Simulation summary

- Y2SnS4 (space group Fd-3m, No. 227): r²SCAN+rVV10 shear modulus 6.6 GPa, E-modulus 19.2 GPa, ν 0.45, theoretical density 3.71 g/cm3, inverse volume compressibility 58.6 GPa, universal elastic anisotropy (A_U) 0.03
- Cs3Tl2I2Br5 (space group I4/mmm, No. 139): r²SCAN+rVV10 interband part of Im ε(ω) at a photon energy of 0.5 eV 7.3, interband part of Im ε(ω) at a photon energy of 0.75 eV 2.1, interband part of Im ε(ω) at a photon energy of 1 eV 0.00, interband part of Im ε(ω) at a photon energy of 1.25 eV 0.00, interband part of Im ε(ω) at a photon energy of 1.5 eV 0.08, interband part of Im ε(ω) at a photon energy of 2 eV 1.6
- Li4ON2 (space group Imm2): r2SCAN Allen–Dynes logarithmic average frequency 39.9 meV, electron–phonon coupling constant times mean square phonon energy in r2SCAN 672 meV²
- Sc4Rh2CuAg (space group R-3m, No. 166): r2SCAN Ag 4d orbital occupancy per atom 9.7, occupied Ag 4d band centre relative to E_F -5.75 eV
- phosphoric acid (space group P21/c, No. 14): r²SCAN+rVV10 shortest H–O bond length 0.98 Å, shortest P–O bond length 1.50 Å
- AgIn2Te3At (space group Cm, No. 8): r²SCAN+rVV10 DOS-weighted average of E − E_VBM over occupied Te 5s states -11.18 eV, Te 5p orbital occupancy per atom 4.4, DOS-weighted average of E − E_VBM over occupied Te 5p states -2.57 eV, At 6p orbital occupancy per atom 5.2, DOS-weighted average of E − E_VBM over occupied At 6p states -2.35 eV
- VNiGe (001) (space group Pnma, No. 62), top layer V, then Ge: r2SCAN mean of the two principal surface stresses (tension positive) 1.8 N/m
- Zn2VN3 (100) (space group Cmc21, No. 36): r²SCAN+rVV10 surface energy per unit area 1.37 J m⁻²
- Ba8SrGa2 (space group C2/m, No. 12): r2SCAN magnetic polarization J 0.033 T, spin polarization at the Fermi level -21 %
- Hf3Ni2IrGa3 (space group P-62m, No. 189): r2SCAN interband part of Im ε(ω) at a photon energy of 3 eV 16, interband part of Im ε(ω) at a photon energy of 5 eV 11
- Mg0.375Cd0.1875Zn0.4375O/ZnO heterojunction, pseudomorphic on ZnO(10−10): HSE06 with spin–orbit coupling conduction band offset (ZnO relative to Mg0.375Cd0.1875Zn0.4375O) -0.056 eV, theoretical bandgap of Mg0.375Cd0.1875Zn0.4375O 2.715 eV, theoretical bandgap of ZnO 2.471 eV
- SrGa2AlGe (space group Imm2, No. 44): r2SCAN interband part of Im ε(ω) at a photon energy of 0.5 eV 21, interband part of Im ε(ω) at a photon energy of 0.75 eV 29, interband part of Im ε(ω) at a photon energy of 1 eV 25, interband part of Im ε(ω) at a photon energy of 1.25 eV 22, interband part of Im ε(ω) at a photon energy of 1.5 eV 27, interband part of Im ε(ω) at a photon energy of 2 eV 28
- Ag3Au2 (space group Immm): r2SCAN minimum Ag–Ag interatomic distance 2.89 Å, shortest Ag–Au bond length 2.89 Å
- SrSnS2 (space group P21/c, No. 14): r²SCAN+rVV10 incompressibility 38 GPa
- Mg3Ni7As4 (space group C2/m): r2SCAN lightness in the CIE L*a*b* color space 75, a* 1, yellowness (b*) 2, chroma in the CIE L*a*b* colour space 3
- Pb2MgZnTe4 (space group Pmmm): r2SCAN enthalpy of formation -0.44 eV/atom
- YbAuIn (space group P-62m, No. 189): r2SCAN (remark: metallic, and in good metals electrons carry most of the heat) B/G 2.57, longitudinal wave velocity 3.11 km s⁻¹, transverse elastic wave velocity v_t 1.57 km s⁻¹, Debye sound velocity v_D 1.76 km s⁻¹, Debye characteristic temperature 185 K, glass limit of κ_lat 0.43 W/m-K
- C3H8ClNO4 (space group P21/c), at 3 GPa: rVV10 atomic volume 8.0 Å3/atom; vs measured: C3H8ClNO4 (P21/c) at ambient pressure: volume = 9.71 Å³/atom (293 K, diffraction)
- Mg2(AsO4)F (space group Cc, No. 9): HSE06 theoretical E_g 6.04 eV
- KDyS2 (space group R-3m), Cl on S's site, in the growth that favours it most: r²SCAN+rVV10 with HSE06 band edges defect formation energy at the valence band maximum (q = +1) -1.99 eV, defect formation energy at the valence band maximum (q = 0) 1.17 eV
- berlinite-type gallium phosphate: r2SCAN EFG tensor eigenvalue V_zz for Ga 2.99 ×10²¹ V/m², η_Q(Ga) 0.41, modulus of the gallium nuclear quadrupole coupling e²Qq/h 12.4 MHz, highest ν_NQR(Ga) 6.36 MHz, EFG tensor eigenvalue V_zz for P 0.39 ×10²¹ V/m², η_Q(P) 0.74
- CdHg3Te4 (space group I-42m, No. 121), +2% equibiaxial strain in (100): vdW-DF3-opt1 atomic volume 35.5 Å3/atom
- zinc-blende beryllium sulfide (space group F-43m, No. 216), Be 1s core level, reference: beryllium, in space group 194: r2SCAN core-electron binding energy (CEBE) measured from the VB top 111.54 eV, core-level shift (CLS) -0.26 eV, initial-state contribution to the core-level shift -1.16 eV, core-level shift due to final-state effects 0.90 eV
- La2ZnO4 (010) (space group C2/m, No. 12), top layer La2ZnO4, then La2ZnO4: r2SCAN theoretical surface gap 3.26 eV